β-MgCl2 in P-3m1 by PET-MAD corrected by r2SCAN+rVV10, by thermodynamic integration => heat of fusion by a potential corrected by DFT 45.6 kJ/mol, relative volume change upon melting from a DFT-corrected interatomic potential 22.3 %, T$_m$ 1057 K; vs expt.: MgCl2 (CdCl2 type, R-3m): melting point = 714 °C
NdAlSi in I4$_1$md by PBEsol, quasi-harmonic to first order, at constant pressure => heat capacity at constant pressure at 300 K by PBEsol 68.1 J/(mol K)
Ra$_2$SrF$_6$ in I4/mmm by PBEsol, harmonic => upper bound over lower bound of the lowest phononic bandgap from DFT-PBEsol (taken as 1 without a gap) 1.07, ZPE (PBEsol) 32.5 meV/atom, vibrational entropy at 298 K (PBEsol) 298.8 J/(mol K)
Hf$_2$CoCuSn$_2$ in I$\bar{4}$2d, element: Sn by r2SCAN, harmonic => r2SCAN ratio of the top to the bottom of the first phonon gap (1 if gapless) 1.06, r2SCAN ZPE 29.8 meV/atom, entropy of lattice vibrations at 298 K at the r2SCAN level 202.8 J/(mol K), r2SCAN Sn-projected mean phonon frequency ⟨ω⟩ 151 cm-1, r²SCAN average force constant of tin 174 N/m, 1D u$_{rms}$(Sn) at 0 K (r2SCAN) 0.0325 Å
RuPdPt7Pb in I4/mmm by PBEsol, quasi-harmonic to first order, at constant pressure, with the electrons' part, if any => heat capacity at constant pressure at 300 K by PBEsol 255 J/(mol K)
gamma-TiH in P4$_2$/mmc, element: Ti by PET-MAD, harmonic (on a structure that the potential relaxed and DFT didn't) => upper edge divided by lower edge of the lowest-frequency gap in the phonon spectrum computed with a machine-learning force field (1 without a gap) 3.26, zero-point vibrational energy (ZPVE) from a machine-learning interatomic potential 146.1 meV/atom, MLIP vibrational entropy S$_{vib}$ at 298 K 26.2 J/(mol K), harmonic heat capacity at 298 K by a learned potential 24.2 J/(mol K), Ti phonon band center (MLIP) 231 cm-1, one-dimensional root-mean-square displacement of titanium at 298 K (MLIP) 0.069 Å
ZrTaN$_2$ in P6$_3$/mmc by PBEsol, quasi-harmonic to first order, at constant pressure => heat capacity at constant pressure at 300 K by PBEsol 79.6 J/(mol K)
zinc-blende AlP in F-43m by PBE => mean coefficient of linear thermal expansion at room temperature 3.587 ppm/K, Grüneisen constant γ at room temperature 0.541, isobaric heat capacity at room temperature 41.54 J/(mol K), 298.15 K entropy 42.28 J/(mol K); vs expt.: linear thermal expansion coefficient = 4.5 10⁻⁶/K (300 K), heat capacity = 42.2 J/(mol K) (zincblende), standard entropy = 47.3 J/(mol K) (zincblende, 298.15 K)
CdHg3S4 in P-43m by PBEsol => mean coefficient of linear thermal expansion at room temperature 2.954 ppm/K, Grüneisen constant γ at room temperature 0.350, isobaric heat capacity at room temperature 187.28 J/(mol K), 298.15 K entropy 334.72 J/(mol K)
YAu$_2$Al$_2$ in I4/mmm, element: Au by PBEsol, harmonic => upper bound over lower bound of the lowest phononic bandgap from DFT-PBEsol (taken as 1 without a gap) 1.43, ZPE (PBEsol) 30.0 meV/atom, vibrational entropy at 298 K (PBEsol) 186.0 J/(mol K), Au-projected mean phonon frequency from PBEsol 90 cm-1, mean force constant of Au (PBEsol) 128 N/m, single-axis r.m.s. vibration amplitude of gold at 0 K calculated with the PBEsol functional 0.035 Å
LiAuTe in F$\bar{4}$3m, element: Te by PBEsol, harmonic => upper bound over lower bound of the lowest phononic bandgap from DFT-PBEsol (taken as 1 without a gap) 1.23, ZPE (PBEsol) 26.3 meV/atom, vibrational entropy at 298 K (PBEsol) 121.8 J/(mol K), Te-projected mean phonon frequency from PBEsol 115 cm-1, mean force constant of Te (PBEsol) 108 N/m, single-axis r.m.s. vibration amplitude of tellurium at 0 K calculated with the PBEsol functional 0.038 Å
IrSnAs in F$\bar{4}$3m, element: Sn by PBEsol, harmonic => upper bound over lower bound of the lowest phononic bandgap from DFT-PBEsol (taken as 1 without a gap) 1.04, ZPE (PBEsol) 24.2 meV/atom, vibrational entropy at 298 K (PBEsol) 118.5 J/(mol K), constant-volume heat capacity at 298 K (PBEsol, harmonic approximation) 72.0 J/(mol K), Sn-projected mean phonon frequency from PBEsol 143 cm-1, single-axis r.m.s. vibration amplitude of tin at 298 K calculated with the PBEsol functional 0.090 Å
C in Fd-3m, at 12 GPa by PBEsol => mean coefficient of linear thermal expansion at room temperature 0.872 ppm/K, Grüneisen constant γ at room temperature 0.708, isobaric heat capacity at room temperature 6.036 J/(mol K), 298.15 K entropy 2.289 J/(mol K); vs expt.: C (Fd-3m) at ambient pressure: linear thermal expansion coefficient = 1 10⁻⁶/K (293 K, selected literature value); C (diamond, Fd-3m) at ambient pressure: Grüneisen parameter = 1.1 (derived from expansion, compressibility and heat capacity), heat capacity = 6.113 J/(mol K) (298 K), standard entropy = 2.438 J/(mol K) (298.15 K)
YTl in R-3m by PBEsol => mean coefficient of linear thermal expansion at room temperature 16.01 ppm/K, Grüneisen constant γ at room temperature 1.939, isobaric heat capacity at room temperature 51.30 J/(mol K), 298.15 K entropy 99.14 J/(mol K)
SrCaMg4Sb4 in C2/m by PET-OMAD-S (machine-learned potential) => mean coefficient of linear thermal expansion at room temperature 14.92 ppm/K, Grüneisen constant γ at room temperature 1.300, isobaric heat capacity at room temperature 241.5 J/(mol K), 298.15 K entropy 374.3 J/(mol K)
NaMo$_3$Te$_3$ in P6$_3$/m by a learned potential, quasi-harmonic to first order, at constant pressure, on a structure that the potential relaxed and DFT didn't => C$_p$ at room temperature (MLIP) 168.7 J/(mol K)
KAu3S2 in P-3m1, element: K by r2SCAN, harmonic, at constant volume => harmonic heat capacity at 298 K by r2SCAN 141.0 J/(mol K)
ZrPtSn in Pnma, element: Sn by PBEsol, harmonic => upper bound over lower bound of the lowest phononic bandgap from DFT-PBEsol (taken as 1 without a gap) 1, ZPE (PBEsol) 25.5 meV/atom, vibrational entropy at 298 K (PBEsol) 115.8 J/(mol K), Sn-projected mean phonon frequency from PBEsol 160 cm-1, mean force constant of Sn (PBEsol) 207 N/m, single-axis r.m.s. vibration amplitude of tin at 0 K calculated with the PBEsol functional 0.0343 Å
Co$_8$NaS$_8$ in Fm$\bar{3}$m, double counting: fixed, kelvin: 600 by PBEsol+DMFT at 600 K with a fixed double counting => magnetic-ion contribution to the states at the poorer edge of the DMFT gap (0 if there is no gap or a wide band sets it) 0.0 %, electronic heat capacity coefficient by DMFT 54 mJ/(mol K²)
ZnTi$_2$Se$_4$ in Fd$\bar{3}$m, double counting: fixed, kelvin: 600 by PBEsol+DMFT at 600 K with a fixed double counting => magnetic-ion contribution to the states at the poorer edge of the DMFT gap (0 if there is no gap or a wide band sets it) 0.0 %, electronic heat capacity coefficient by DMFT 36.4 mJ/(mol K²)
CsCl-type NiAl, pressure: 5 GPa by PBEsol => mean coefficient of linear thermal expansion at room temperature 10.14 ppm/K, Grüneisen constant γ at room temperature 1.842, isobaric heat capacity at room temperature 45.18 J/(mol K), 298.15 K entropy 49.08 J/(mol K); vs expt.: NiAl (B2 (CsCl type), Pm-3m) at ambient pressure: linear thermal expansion coefficient = 15.1 10⁻⁶/K; NiAl (Pm-3m) at ambient pressure: heat capacity = 10.984 cal/(mol K) (298 K); NiAl (cubic, Pm-3m) at ambient pressure: standard entropy = 54.1 J/(mol K) (298 K)
CsCl-type CsI in Pm$\bar{3}$m by PBEsol => mean coefficient of linear thermal expansion at room temperature 50.44 ppm/K, Grüneisen constant γ at room temperature 2.154, isobaric heat capacity at room temperature 54.48 J/(mol K), 298.15 K entropy 122.94 J/(mol K); vs expt.: linear thermal expansion coefficient = 48 10⁻⁶/K (CsCl type, single crystal), Grüneisen parameter = 2.01, heat capacity = 51.9 J/(mol K) (298 K), standard entropy = 123.1 J/(mol K) (298.15 K, evaluated compilation)
ZnHgSeTe in R3m by PBEsol => lowest zone-center optical phonon frequency (negative if imaginary) 26.54 cm-1, mean coefficient of linear thermal expansion at room temperature 6.014 ppm/K, Grüneisen constant γ at room temperature 0.611, isobaric heat capacity at room temperature 97.24 J/(mol K), 298.15 K entropy 184.12 J/(mol K)
ordered Si$_{0.75}$Ge$_{0.25}$O$_2$ in Immm by PET-OMAD-S (machine-learned potential) => mean coefficient of linear thermal expansion at room temperature 4.717 ppm/K, Grüneisen constant γ at room temperature 1.219, isobaric heat capacity at room temperature 45.39 J/(mol K), 298.15 K entropy 29.544 J/(mol K)